At the r2SCAN+U level, CuMgO2 (space group I41/amd) shows a volume per atom of 9.5 Å³ per atom.
When Cu2SiS3 (Cc) is measured, the band gap is 2.56 eV (powder). At the r2SCAN meta-GGA level, monoclinic Cu₂SiS₃ (space group Cc, monoclinic) shows a theoretical direct band gap of 1.07 eV.
At the DFT (PBEsol) level, the (100) surface of Y2RhNiAl (space group Imm2) (6.2 Å film) shows a N(E) within ~0.2 eV of EF of 0.711 states/eV per atom.
According to r2SCAN meta-GGA, LiYAsH (space group P4/nmm, tetragonal) has an avg. Bader charge (Li) of 0.85 e, an avg. Bader charge (Y) of 1.86 e, an avg. Bader charge (As) of -1.99 e and an avg. Bader charge (H) of -0.72 e.
When YAlO3 (perovskite, Pnma) is measured, the formation enthalpy is -1813.4 kJ/mol (298 K). According to r2SCAN+D4, hexagonal yttrium monoaluminate (space group P6₃/mmc, hexagonal) has a formation energy from the elements of -3.57 eV/atom.
According to SevenNet-l3i5 (machine-learned potential), Ag₂SnBi (space group P3m1, trigonal) has a softest optical mode frequency at q = 0 (negative if unstable) of 18.35 1/cm.
According to r2SCAN+rVV10, the (210) surface plane of Ba₃PtO (space group Pm-3m, cubic) (remark: perhaps lowered by a distortion) has a surface energy σ of 0.27 J/m^2.
According to r2SCAN shifted to the HSE06 gap, CdSe₂O₅ (space group C2/c, monoclinic) has a direct-transition absorption onset at α = 1 × 10⁴ cm⁻¹ of 4.80 eV, a theoretical onset energy in excess of the band gap Eg of 0.23 eV, a direct-transition absorption onset at α = 10 × 10⁴ cm⁻¹ of 4.86 eV, a coefficient of direct absorption for 589 nm light of 0.00 per μm and a maximum theoretical PV efficiency for a 0.5-micrometer-thick absorber (direct absorption only) of 0.0 %.
At the r2SCAN with HSE06 band edges level, Li at an interstitial site in orthorhombic-I hafnium(IV) oxide (space group Pbca, orthorhombic) shows a number of unpaired electrons (q = +1) of 0.00 and a number of unpaired electrons (q = 0) of 1.
At the r2SCAN meta-GGA level, Li2AgRhBr6 (space group R3) shows a minimum rhodium–bromine bond distance d_min of 2.50 Å, a minimum lithium–bromine bond distance d_min of 2.69 Å and a minimum silver–bromine bond distance d_min of 2.77 Å.
According to r2SCAN+rVV10, melt-quenched amorphous In₂O₃–SnO₂–Ga₂O₃ (39.6 mol% In₂O₃, 50.7 mol% SnO₂, 9.7 mol% Ga₂O₃) (remark: a learned potential made the glass) has a Cahill-Watson-Pohl minimum thermal conductivity at room temperature of 0.90 W m⁻¹ K⁻¹, a high-temperature amorphous limit of thermal conductivity (Cahill–Pohl) of 1.0 W m⁻¹ K⁻¹, a P-wave velocity VP of 5.01 km s⁻¹ and a transverse sound velocity of 2.49 km s⁻¹.
According to r2SCAN meta-GGA, LaPdAl₆ (space group P4/mmm, tetragonal) has a ρλ figure of merit along the worst transport axis of 28.1 ×10⁻¹⁶ Ω m².
At the r2SCAN+rVV10 level, a neutral Ta monovacancy in 3R-tantalum(IV) selenide (Ta-rich) shows a defect formation energy without geometry optimisation of 5.10 eV and a total magnetic moment change ΔM of 5 Bohr magnetons.
According to r2SCAN meta-GGA, Mg2RuSi2 (space group C2/m) has a real part of the dielectric function at 633 nm of 2.8 and an absorptive part ε2 of the complex permittivity for 633 nm light of 16.
According to r2SCAN meta-GGA, CuAu₆Zn₂ (space group C2/m, monoclinic) has a Cu 3d contribution to N(EF) in states per eV per Cu atom of 0.090, an Au 5d contribution to N(EF) in states per eV per Au atom of 0.065 and a Zn 3d contribution to N(EF) in states per eV per Zn atom of 0.005.
According to r2SCAN meta-GGA, ZrMo₂O₆ (space group P2₁/c, monoclinic) has a volume per atom of 11.5 Å³ per atom.
At the r2SCAN meta-GGA level, FeCo8Ir2 (space group C2/m) shows a shortest Co–Co distance of 2.43 Å, a minimum cobalt–iridium bond distance d_min of 2.51 Å and a minimum iron–cobalt bond distance d_min of 2.51 Å.
At the r2SCAN meta-GGA level, CaMoO₃(SeO₃) (space group P-1, triclinic) shows an elastic constant C44 of 31.5 GPa, an elastic constant C55 of 31.5 GPa, an elastic constant C66 of 42.6 GPa, an elastic constant C14 of 1.0 GPa, an elastic constant C15 of 5.0 GPa and an elastic constant C16 of -4.6 GPa.
At the r2SCAN+rVV10 level, C12H15Cl2NO2S (space group Cc) shows an electron DOS effective mass of 13 mₑ, a conduction-band effective DOS at room temperature of 1.1e+21 cm⁻³, an energy of the next conduction band above the lowest one of 0.00 eV, an effective mass of a hole (m*h) of 13 mₑ, an effective hole mass for density of states calculations of 13 mₑ and an effective density of states for holes at room temperature of 1.1e+21 cm⁻³.
According to PBEsol+DMFT, HfRhGe (space group P-62m, hexagonal) has a highest long-lived on-site d-electron moment in the paramagnetic (PM) phase of 0.088 Bohr magnetons, a max. instantaneous d moment of 1.224 Bohr magnetons and a m*/m_band of 1.062.
At the r2SCAN meta-GGA level, RhInSn (space group F-43m, cubic) shows a DOS at EF of 0.47 per eV per atom.
At the r2SCANh level, Al₅P₄Sb (space group Imm2, orthorhombic) shows a theoretical energy band gap of 1.30 eV.
According to r2SCAN+rVV10, melt-quenched amorphous Ge₂₂Sb₃₁Se₄₇ (at.%) (remark: a learned potential made the glass) has a harmonic heat capacity at 100 K of 0.202 J/g·K, a harmonic heat capacity at 150 K of 0.236 J/g·K, a harmonic heat capacity at 200 K of 0.251 J/g·K, a harmonic heat capacity at 250 K of 0.259 J/g·K, a harmonic heat capacity at room temperature of 0.263 J/g·K and a harmonic heat capacity at 400 K of 0.268 J/g·K.
At the r2SCAN + spin-orbit coupling level, electrons in AlVO4 (space group P-1) (remark: The electrons are so heavy that they may hop rather than move in bands, which the calculation assumes) shows a S at carrier concentration 1e+18 cm⁻³ and T = 300 K of -811 μV K⁻¹, a S at carrier concentration 1e+19 cm⁻³ and T = 300 K of -612 μV K⁻¹, a S at carrier concentration 1e+20 cm⁻³ and T = 300 K of -414 μV K⁻¹ and a S at carrier concentration 1e+21 cm⁻³ and T = 300 K of -217 μV K⁻¹.
At the r2SCAN meta-GGA level, YPt4CuGa2 (space group P4/mmm) shows a D_calc of 14.13 g/cc, a mean nearest-neighbour (NN) spacing of 2.718 Å, an a of 4.121 Å, a unit-cell edge length c of 7.420 Å and a ⟨dNN⟩ (Pt site, 13-fold coordination) of 2.863 Å.
According to r2SCAN+rVV10 with HSE06 band edges, perovskite yttrium scandate (001) grown on tetragonal tin dioxide (100) has a valence band offset ΔEv (positive if lower in SnO₂) of -0.170 eV and a conduction band offset ΔEc (positive if lower in SnO₂) of 3.28 eV.
According to PBEsol + spin-orbit coupling, La₂Ir₂Cu (space group Immm, orthorhombic) has an energy of the highest-frequency phonon mode of 28 meV.
According to r2SCAN+rVV10, Ba3Mg4Ru2 (space group I4/mcm) has a largest atom-resolved magnetic moment of 0.97 Bohr magnetons, a magnetisation μ0M of 0.00 T, an absolute spin polarisation at the Fermi level of 0.00 % and a min(E_non-FM) − EFM of -27 meV per magnetic atom.
At the r2SCAN meta-GGA level, HfTiInC (space group P-6m2, hexagonal) shows a Hf 5d contribution to N(EF) in states per eV per Hf atom of 0.36, a Ti 3d contribution to N(EF) in states per eV per Ti atom of 0.48, an In 5s contribution to N(EF) in states per eV per In atom of 0.030, an In 5p contribution to N(EF) in states per eV per In atom of 0.10 and a C 2p contribution to N(EF) in states per eV per C atom of 0.024.
At the r2SCAN meta-GGA level, Li₂In₂SiS₆ (space group Cc, monoclinic) (at 600 K) shows a heat-carrier mean free path (median) of 28 nm, a median speed of heat-carrying phonons of 2.2 km s⁻¹ and a median phonon scattering time for heat-carrying modes of 11 ps.
At the r2SCAN+D4, with independent particles level, hexagonal Sb₂Te (space group P-3m1, trigonal) shows an optical constant k of the film at 193 nm of 1.49 and an index of refraction of the film at 193 nm of 1.04.
At the PBEsol+DMFT level, La2Co17 (space group R-3m) shows a highest long-lived on-site d-electron moment in the paramagnetic (PM) phase of 0.875 Bohr magnetons, a max. instantaneous d moment of 1.633 Bohr magnetons and a m*/m_band of 2.200.